{"formula": "monoclinic Pd-Pt-Ga compound Pd2Pt3Ga2", "sg": "C2/m", "xc": "r²SCAN", "plasma frequency [eV]": 4.82, "rms Fermi velocity [×10⁵ m/s]": 5.52, "resistivity times mean free path [×10⁻¹⁶ Ω m²]": 12.8, "lowest plasma frequency [eV]": 4.42, "highest plasma frequency [eV]": 5.12, "resistivity times mean free path along best axis [×10⁻¹⁶ Ω m²]": 11.7}
{"formula": "monoclinic Ba4AsBrCl4", "sg": "Cm", "xc": "PET-OMat-S (machine-learned potential)", "formation energy [eV/atom]": -2.28}
{"formula": "orthorhombic copper indium oxide Cu2In2O5", "sg": "Pna2_1", "xc": "HSE06", "theoretical least direct gap [eV]": 2.54}
{"formula": "tetragonal Y-Pd-Zn compound Y7Pd2Zn", "sg": "P4/mbm", "xc": "r²SCAN", "magnetisation [T]": 0.056, "spin polarisation at Fermi level [%]": 12}
{"formula": "Sc5CoAl4", "sg": "P4/mmm", "xc": "r²SCAN", "nearest neighbours (Sc–Co) [Å]": 2.76, "nearest neighbours (Sc–Al) [Å]": 2.92}
{"formula": "rhombohedral SrPt(BO3)2", "sg": "R-3", "xc": "r²SCAN", "highest mode slope [cm-1/GPa]": 5.9, "highest mode Gruneisen parameter": 0.56, "least Gruneisen parameter of modes from 50 cm-1": 0.03, "bulk modulus [GPa]": 121}
{"formula": "hexagonal Zr-Mn compound ZrMn2", "sg": "P6_3/mmc", "xc": "r²SCAN", "log moment slope with log volume": 1.19, "hydrostatic bulk modulus [GPa]": 84.2, "expt.": "bulk modulus 150 GPa (powder, high-pressure X-ray diffraction)"}
{"formula": "rhombohedral Ca-Pd-Zn-Ga compound CaPd4Zn2Ga", "sg": "R-3m", "xc": "r²SCAN", "electrons per atom (filled shells, Pd 4d)": 9.5, "band centre from the Fermi level (filled shells, Pd 4d) [eV]": -3.22, "electrons per atom (filled shells, Zn 3d)": 10, "band centre from the Fermi level (filled shells, Zn 3d) [eV]": -7.34, "electrons per atom (filled shells, Ga 4s)": 1.2, "band centre from the Fermi level (filled shells, Ga 4s) [eV]": -7.21}
{"formula": "NiF3", "sg": "R-3", "xc": "r2SCAN+U", "nearest neighbours (Ni–F) [Å]": 1.79}
{"formula": "orthorhombic dysprosium yttrium vanadium oxide DyY3V4O16", "sg": "C222", "xc": "r²SCAN", "electron effective mass [m_e]": 1.20}
{"formula": "MoSi2-type Au2Al", "case": "+1% biaxial strain in the (001) plane, other dimensions held", "xc": "MACE-MPA-0 (machine-learned potential)", "lowest optical phonon at the zone centre (negative if imaginary) [cm⁻¹]": 79.25}
{"formula": "cubic ordered Mg0.75Cd0.25S(110) slab", "sg": "P-43m", "case": "MgCdS2 termination above Mg2S2, from the bulk band edges", "xc": "r²SCAN", "surface electron affinity [eV]": 3.52}
{"formula": "trigonal rubidium gallium hafnium bromide RbGaHfBr6", "sg": "P-31c", "xc": "r2SCAN+rVV10", "energy above hull [meV/atom]": 72, "cohesive energy [eV/atom]": 3.59, "density [g/cm³]": 4.12, "formation energy with spin-orbit coupling [eV/atom]": -1.431}
{"formula": "monoclinic Tl3TeCl", "sg": "C2/m", "xc": "rVV10", "remark": "doubtful: the gap is so narrow that the bands may be inverted", "electron effective mass [m_e]": 0.46}
{"formula": "tetragonal ThSiSe", "sg": "I4/mmm", "case": "electrons in the conduction band", "xc": "HSE06+SOC", "Seebeck coefficient at 300 K (doping 1e+18 per cm³) [μV/K]": 22, "Seebeck coefficient at 300 K (doping 1e+19 per cm³) [μV/K]": 22, "Seebeck coefficient at 300 K (doping 1e+21 per cm³) [μV/K]": -52}
{"formula": "rhombohedral indium aluminum telluride InAlTe3", "sg": "R3m", "case": "freestanding sheet, 1 layer", "xc": "rVV10", "cleavage energy [J/m2]": 0.44}
{"formula": "orthorhombic Ca-Co-Ga compound CaCo2Ga3", "sg": "Cmcm", "xc": "r²SCAN", "magnetic moment [μB/atom]": 0.00}
{"formula": "orthorhombic manganese iron germanide MnFe2Ge3", "sg": "Cmmm", "xc": "r²SCAN", "bulk modulus [GPa]": 108}
{"formula": "orthorhombic calcium cobalt hafnium nitride CaCoHf2N4", "sg": "Cmcm", "xc": "r²SCAN", "electron mass (along a) [m_e]": 0.52, "electron mass (along b) [m_e]": 1.8, "electron mass (along c) [m_e]": 4.7}
{"formula": "cubic Pt-Al compound PtAl7", "sg": "Fm-3m", "xc": "PBEsol", "lowest optical phonon at the zone centre (negative if imaginary) [cm⁻¹]": 77.52, "electron-phonon coupling constant λ": 0.504, "electrons' mean free path at 300 K [nm]": 8.502}
{"formula": "tetragonal magnesium gold phosphide MgAuP", "sg": "P4/nmm", "xc": "LDA", "lowest optical phonon at the zone centre (negative if imaginary) [cm⁻¹]": -88.58}
{"formula": "tetragonal yttrium rhenium oxide Y2ReO5(121) slab", "sg": "I4/m", "xc": "r²SCAN", "surface energy [J/m2]": 1.08}
{"formula": "orthorhombic Ag2CdGeS4", "sg": "Pna2_1", "xc": "r²SCAN", "powder d [pm/V]": 11.0, "largest d with pump and harmonic polarised alike [pm/V]": 23.8, "Miller ratio [pm/V]": 0.075}
{"formula": "MgP2O6", "sg": "C2/c", "xc": "r²SCAN", "rms displacement at 298 K (Mg, a) [Å]": 0.080, "rms displacement at 298 K (Mg, b) [Å]": 0.077, "rms displacement at 298 K (Mg, c) [Å]": 0.078, "rms displacement at 298 K (P, a) [Å]": 0.072, "rms displacement at 298 K (P, b) [Å]": 0.069, "rms displacement at 298 K (P, c) [Å]": 0.075}
{"formula": "NaBe4SbO7", "sg": "P63mc", "xc": "r²SCAN", "remark": "signs depend on the cell's orientation", "ions' part of the Pockels coefficient (r33) [pm/V]": 1.28, "ions' part of the Pockels coefficient (r13) [pm/V]": -0.55, "ions' part of the Pockels coefficient (r51) [pm/V]": -0.54}
{"formula": "monoclinic Sr6GeN2", "sg": "C2/m", "xc": "PBEsol", "volume [Å³/atom]": 30.6}
{"formula": "Ca5Si2N6", "sg": "C2/c", "xc": "r²SCAN", "static dielectric constant": 21.3}
{"formula": "cubic Ta-Mo-Rh compound Ta2MoRh", "sg": "Fm-3m", "xc": "r²SCAN", "superconducting temperature at other mu star (0.10) [K]": 7.0, "superconducting temperature at other mu star (0.16) [K]": 3.9}
{"formula": "orthorhombic Y-Pt-Al compound YPt2Al4", "sg": "Pnma", "xc": "r²SCAN", "nearest neighbours (Pt–Al) [Å]": 2.52, "nearest neighbours (Y–Al) [Å]": 2.99}
{"formula": "ScSb3Te6", "sg": "R-3m", "case": "F on Te's site, site 9e at 0.5 0 0", "xc": "r2SCAN+rVV10 with HSE06 band edges", "transition level above valence band (+1/-1) [eV]": 0.63, "transition level below conduction band (+1/-1) [eV]": 0.35}
{"formula": "triclinic C18H42O2OsP2", "sg": "P-1", "xc": "r2SCAN+rVV10", "energy above hull [meV/atom]": 116, "cohesive energy [eV/atom]": 4.18, "density [g/cm³]": 1.72, "formation energy with spin-orbit coupling [eV/atom]": -0.206}
{"formula": "hexagonal titanium nickel arsenide TiNiAs", "sg": "P6_3/mmc", "case": "on the lattice of HfNiAs", "xc": "PBEsol+DMFT", "largest lasting moment of a d shell in the paramagnet [μB]": 0.223, "largest instantaneous moment of a d shell [μB]": 1.627, "mass enhancement of the quasiparticles": 1.286}